DFT results

DFT (r2SCAN) run on Hf₃Ge (hafnium germanide) (No. 82), (3 1 0) surface finished: surface energy = 2.0 J/m2
r2SCAN+rVV10 run on MnGeAsO (P4/nmm) finished: volume scaling exponent of the magnetic moment = 0.32, bulk modulus of elasticity = 32.4 GPa
PBEsol+D3 run on C₁₄H₄Br₆N₄ (No. 2) finished: mean atomic volume = 14 Å³ per atom
DFT (r2SCAN) run on CdPuO₄ (cadmium plutonium oxide) (No. 65) finished: electron effective mass m* = 3.60 m_0
SOGGA run on ZrTi₅Sn₂O (zirconium titanium tin oxide) (No. 8) finished: DOS within ~0.2 eV of E_F = 0.964 states/eV per atom
PET-OMat-S (machine-learned potential) run on Ni2ZrTi (P-1), 4 + 4 superlattice finished: mean atomic volume = 15 Å³ per atom
DFT (r2SCAN) run on CoPt₉Cu₂ intermetallic (No. 123) finished: DOS at the Fermi level (SOC included) = 0.80 per eV per atom, cohesive energy including spin-orbit coupling = 5.02 eV atom⁻¹
PET-MAD-S 1.6 (machine-learned potential) run on ZrMoIr₆ intermetallic (No. 123) finished: compression modulus = 256 GPa
PET-OMat-S (machine-learned potential) run on Lu₅Co₄Cu intermetallic (No. 123) finished: softest optical mode frequency at q = 0 (negative if unstable) = 38.00 cm-1
hybrid DFT (HSE06) run on LuPb₂ intermetallic (No. 139), (1 0 1) surface, t_film = 3.6 Å finished: workfunction = 4.1 eV
DFT (r2SCAN) run on NbCo₂Ge (niobium cobalt germanide) (No. 225) finished: mean atomic volume = 13 Å³ per atom
r2SCAN+rVV10 run on NdYBr5 (P21/m) finished: separation of the two highest valence bands in the VBM spin channel = 0.00 eV
r2SCAN+U run on MnP₄O₁₂ (No. 4) finished: μ_0M = 0.15 T
HSEsol run on alpha-quartz-type GaAsO4 (P3121) finished: unit-cell edge length a = 5.012 Å, unit-cell parameter c = 11.381 Å; vs observed: a = 4.993, c = 11.366 Å (293 K, diffraction)
MACE-MPA-0+D3(BJ) (machine-learned potential) run on Sc₂MoN₄ (scandium molybdenum nitride) (No. 70) finished: isotropic shear modulus μ (Hill approximation) = 42.00 GPa, modulus of elasticity (Hill average) = 114.7 GPa, frequency of the highest optical mode at Γ in the computed cell = 828.1 cm-1, Poisson's ratio (Hill) = 0.365, speed of sound (longitudinal, polycrystalline) = 6.631 km s⁻¹, v_t (polycrystal) = 3.057 km s⁻¹
DFT (r2SCAN) run on Rb₂Pd₃S₄ (rubidium palladium sulfide) (No. 69) finished: mean atomic volume = 25 Å³ per atom